Calculated properties

r2SCAN+rVV10 gives triclinic MnC12N4H8Se2Cl2 [P-1] a bandgap pressure coefficient αP of -45.4 meV/GPa, a theoretical band gap volume deformation potential of 0.73 eV, a theoretical derivative of the smallest direct gap with respect to ln V of 0.58 eV, a logarithmic volume derivative of the magnetic moment of 0.03 and a bulk modulus under hydrostatic loading of 16.2 GPa.
r2SCAN+U gives CoNb2O6 [P42/mnm] a bandgap pressure coefficient αP of -6.3 meV/GPa, a theoretical band gap volume deformation potential of 1.22 eV, a theoretical derivative of the smallest direct gap with respect to ln V of 0.46 eV, a logarithmic volume derivative of the magnetic moment of 0.09 and a bulk modulus under hydrostatic loading of 194 GPa.
r²SCAN predicts that rhombohedral RbIn3Cr2O8(OH)6 [R-3m] has a bandgap pressure coefficient αP of -38.5 meV/GPa, a theoretical band gap volume deformation potential of 1.35 eV, a theoretical derivative of the smallest direct gap with respect to ln V of 1.36 eV and a bulk modulus under hydrostatic loading of 35.1 GPa.
In experiments on NaFeAs (P4/nmm), the bulk modulus is 52.3 GPa (powder, synchrotron X-ray diffraction below 2.1 GPa). r²SCAN gives tetragonal NaFeAs [P4/nmm] a bandgap pressure coefficient αP of -33.7 meV/GPa, a theoretical band gap volume deformation potential of 1.58 eV, a theoretical derivative of the smallest direct gap with respect to ln V of 1.96 eV, a logarithmic volume derivative of the magnetic moment of 0.33 and a bulk modulus under hydrostatic loading of 46.8 GPa.
r²SCAN gives triclinic Pb4Cu(SO4)2(OH)6 [P-1] a bandgap pressure coefficient αP of 12.8 meV/GPa, a theoretical band gap volume deformation potential of -0.56 eV, a theoretical derivative of the smallest direct gap with respect to ln V of 0.39 eV and a bulk modulus under hydrostatic loading of 43.4 GPa.
r2SCAN+rVV10 predicts that monoclinic K2Li2CeSe4 [C2/m] has a bandgap pressure coefficient αP of 50.7 meV/GPa, a theoretical band gap volume deformation potential of -1.58 eV, a theoretical derivative of the smallest direct gap with respect to ln V of -1.57 eV and a bulk modulus under hydrostatic loading of 31.1 GPa.
r²SCAN predicts that MgB7 [Imma] has a bandgap pressure coefficient αP of -8.0 meV/GPa, a theoretical band gap volume deformation potential of 1.50 eV, a theoretical derivative of the smallest direct gap with respect to ln V of -0.94 eV and a bulk modulus under hydrostatic loading of 188 GPa.
r²SCAN gives monoclinic Rb2Zn3O4 [C2/c] a bandgap pressure coefficient αP of 46.2 meV/GPa, a theoretical band gap volume deformation potential of -2.93 eV, a theoretical derivative of the smallest direct gap with respect to ln V of -2.93 eV and a bulk modulus under hydrostatic loading of 63.4 GPa.
r2SCAN+U predicts that rhombohedral CaMnO2 [R-3m] has a bandgap pressure coefficient αP of 25.8 meV/GPa, a theoretical band gap volume deformation potential of -3.52 eV, a theoretical derivative of the smallest direct gap with respect to ln V of -3.43 eV, a logarithmic volume derivative of the magnetic moment of 0.08 and a bulk modulus under hydrostatic loading of 136 GPa.
r²SCAN gives Al2CO [I-42d] a bandgap pressure coefficient αP of -6.1 meV/GPa, a theoretical band gap volume deformation potential of 1.02 eV, a theoretical derivative of the smallest direct gap with respect to ln V of 0.66 eV and a bulk modulus under hydrostatic loading of 167 GPa.
As measured, Al4SiC4 (P63mc) has a bulk modulus of 182 GPa (powder, 295 K, energy-dispersive synchrotron X-ray diffraction to 6 GPa). r²SCAN gives α-Al4SiC4 a bandgap pressure coefficient αP of -0.3 meV/GPa, a theoretical band gap volume deformation potential of 0.06 eV, a theoretical derivative of the smallest direct gap with respect to ln V of 0.10 eV and a bulk modulus under hydrostatic loading of 180 GPa.
r2SCAN+U predicts that monoclinic Mn2P4O13 [P21/c] has a bandgap pressure coefficient αP of -11.8 meV/GPa, a theoretical band gap volume deformation potential of 0.59 eV, a theoretical derivative of the smallest direct gap with respect to ln V of 0.52 eV, a logarithmic volume derivative of the magnetic moment of 0.09 and a bulk modulus under hydrostatic loading of 49.7 GPa.
r²SCAN gives monoclinic CsCO2N5 [C2/c] a bandgap pressure coefficient αP of -53.5 meV/GPa, a theoretical band gap volume deformation potential of 0.81 eV, a theoretical derivative of the smallest direct gap with respect to ln V of 0.74 eV and a bulk modulus under hydrostatic loading of 15.1 GPa.
r²SCAN predicts that spinel ZnAl2S4 has a bandgap pressure coefficient αP of 0.1 meV/GPa, a theoretical band gap volume deformation potential of -0.01 eV, a theoretical derivative of the smallest direct gap with respect to ln V of 0.08 eV and a bulk modulus under hydrostatic loading of 94.8 GPa.
r2SCAN+rVV10 predicts that tetragonal Cd4AsTe2I [I-42m] has a bandgap pressure coefficient αP of 62.6 meV/GPa, a theoretical band gap volume deformation potential of -2.44 eV, a theoretical derivative of the smallest direct gap with respect to ln V of -2.44 eV and a bulk modulus under hydrostatic loading of 39.0 GPa.
r2SCAN+rVV10 predicts that triclinic C12H34Gd2N2O26P4 [P-1] has a bandgap pressure coefficient αP of 34.2 meV/GPa, a theoretical band gap volume deformation potential of -1.04 eV, a theoretical derivative of the smallest direct gap with respect to ln V of -0.92 eV, a logarithmic volume derivative of the magnetic moment of 0.00 and a bulk modulus under hydrostatic loading of 30.5 GPa.